{"formula": "ZnFe2O4 (spinel, Fd-3m, Z = 8, synthetic)", "source": "experimental", "volume of the conventional unit cell [Å³]": 596.9}
{"formula": "RbCr(SO4)2 (P-3, 12 atoms per cell, 298 K, neutron powder diffraction)", "source": "experimental", "volume of the conventional unit cell [Å³]": 165.9}